DFT results

LiPb2OsO6 [I4/m]
functional: HSE06 hybrid DFT
size of the largest magnetic moment inside any osmium atomic sphere: 0.46 Bohr magnetons

InFeKF6 [C2/c]
functional: HSE06 hybrid DFT
size of the largest magnetic moment inside any iron atomic sphere: 3.51 Bohr magnetons

Ti4BaS8 [R-3m]
functional: HSE06 hybrid DFT
size of the largest magnetic moment inside any titanium atomic sphere: 0.44 Bohr magnetons

V2MgO2F6 [P1]
functional: HSE06 hybrid DFT
size of the largest magnetic moment inside any vanadium atomic sphere: 0.76 Bohr magnetons
size of the largest magnetic moment inside any oxygen atomic sphere: 0.11 Bohr magnetons

VB2F8 [C2/c]
functional: HSE06 hybrid DFT
size of the largest magnetic moment inside any vanadium atomic sphere: 2.32 Bohr magnetons

CrBiKCl6 [C2/c]
functional: HSE06 hybrid DFT
size of the largest magnetic moment inside any chromium atomic sphere: 3.47 Bohr magnetons

CoMn2O4 (cobalt manganite) [P41]
functional: HSE06 hybrid DFT
size of the largest magnetic moment inside any manganese atomic sphere: 4.00 Bohr magnetons
size of the largest magnetic moment inside any cobalt atomic sphere: 2.59 Bohr magnetons

Ag3V4O12 [P1]
functional: HSE06 hybrid DFT
size of the largest magnetic moment inside any silver atomic sphere: 0.47 Bohr magnetons
size of the largest magnetic moment inside any oxygen atomic sphere: 0.14 Bohr magnetons

V12Ag5O32 [Cm]
functional: HSE06 hybrid DFT
size of the largest magnetic moment inside any vanadium atomic sphere: 0.25 Bohr magnetons

MoHg3Te2F6 [C2/m]
functional: HSE06 hybrid DFT
size of the largest magnetic moment inside any molybdenum atomic sphere: 1.09 Bohr magnetons

Ir5Ba6O16 [Cmce]
functional: HSE06 hybrid DFT
size of the largest magnetic moment inside any iridium atomic sphere: 0.43 Bohr magnetons
size of the largest magnetic moment inside any oxygen atomic sphere: 0.14 Bohr magnetons

TaTl2Cl4F2 [C2/m]
functional: HSE06 hybrid DFT
size of the largest magnetic moment inside any tantalum atomic sphere: 0.33 Bohr magnetons

Na3LaMn3O15As3 [P63/m]
functional: HSE06 hybrid DFT
size of the largest magnetic moment inside any manganese atomic sphere: 3.33 Bohr magnetons

Ce3LaO4 [Pm-3m]
functional: HSE06 hybrid DFT
size of the largest magnetic moment inside any cerium atomic sphere: 0.99 Bohr magnetons

VIn2ScO6 [R3]
functional: HSE06 hybrid DFT
size of the largest magnetic moment inside any vanadium atomic sphere: 1.56 Bohr magnetons

Nb2Mg2AgO8 [P-1]
functional: HSE06 hybrid DFT
size of the largest magnetic moment inside any silver atomic sphere: 0.54 Bohr magnetons
size of the largest magnetic moment inside any oxygen atomic sphere: 0.15 Bohr magnetons

BiFr3F7 [Cm]
functional: HSE06 hybrid DFT
size of the largest magnetic moment inside any bismuth atomic sphere: 0.16 Bohr magnetons
size of the largest magnetic moment inside any fluorine atomic sphere: 0.11 Bohr magnetons

Sr3VB3O9 [R-3]
functional: HSE06 hybrid DFT
size of the largest magnetic moment inside any vanadium atomic sphere: 1.61 Bohr magnetons

SnCoBiO5 [C2/c]
functional: HSE06 hybrid DFT
size of the largest magnetic moment inside any cobalt atomic sphere: 2.90 Bohr magnetons
size of the largest magnetic moment inside any oxygen atomic sphere: 0.20 Bohr magnetons

NbTlNaCl6 [P-31c]
functional: HSE06 hybrid DFT
size of the largest magnetic moment inside any niobium atomic sphere: 0.64 Bohr magnetons

Zn2CrV3O8 [R-3]
functional: HSE06 hybrid DFT
size of the largest magnetic moment inside any chromium atomic sphere: 2.44 Bohr magnetons
size of the largest magnetic moment inside any vanadium atomic sphere: 1.53 Bohr magnetons

Ba2AuP3 [Fmmm]
functional: HSE06 hybrid DFT
size of the largest magnetic moment inside any phosphorus atomic sphere: 0.21 Bohr magnetons

PbFeO3 [R-3]
functional: HSE06 hybrid DFT
size of the largest magnetic moment inside any iron atomic sphere: 3.98 Bohr magnetons
size of the largest magnetic moment inside any lead atomic sphere: 0.11 Bohr magnetons
observed: PbFeO3 (charge-ordered orthorhombic perovskite superstructure, Cmcm): ordered moment 3.8 μB (for Fe, 2 K, neutron powder diffraction)

Na2K2F5 [C2/m]
functional: HSE06 hybrid DFT
size of the largest magnetic moment inside any fluorine atomic sphere: 0.58 Bohr magnetons

CoMgLi2Cl6 [R3]
functional: HSE06 hybrid DFT
size of the largest magnetic moment inside any cobalt atomic sphere: 2.70 Bohr magnetons

RbCuCl3 (rubidium copper trichloride) [P63/mmc]
functional: HSE06 hybrid DFT
size of the largest magnetic moment inside any copper atomic sphere: 0.69 Bohr magnetons

AuMn2I8 [C2/m]
functional: HSE06 hybrid DFT
size of the largest magnetic moment inside any manganese atomic sphere: 4.45 Bohr magnetons

Ba5AlMo2O11 [Pnma]
functional: HSE06 hybrid DFT
size of the largest magnetic moment inside any molybdenum atomic sphere: 0.87 Bohr magnetons

Sr3NiFe2O9 [P-3m1]
functional: HSE06 hybrid DFT
size of the largest magnetic moment inside any iron atomic sphere: 3.21 Bohr magnetons
size of the largest magnetic moment inside any nickel atomic sphere: 1.29 Bohr magnetons

NiVF6 [P-1]
functional: HSE06 hybrid DFT
size of the largest magnetic moment inside any nickel atomic sphere: 1.76 Bohr magnetons
size of the largest magnetic moment inside any vanadium atomic sphere: 0.79 Bohr magnetons

Cr2Eu2FrF11 [I4/mmm]
functional: HSE06 hybrid DFT
size of the largest magnetic moment inside any europium atomic sphere: 6.85 Bohr magnetons
size of the largest magnetic moment inside any chromium atomic sphere: 2.42 Bohr magnetons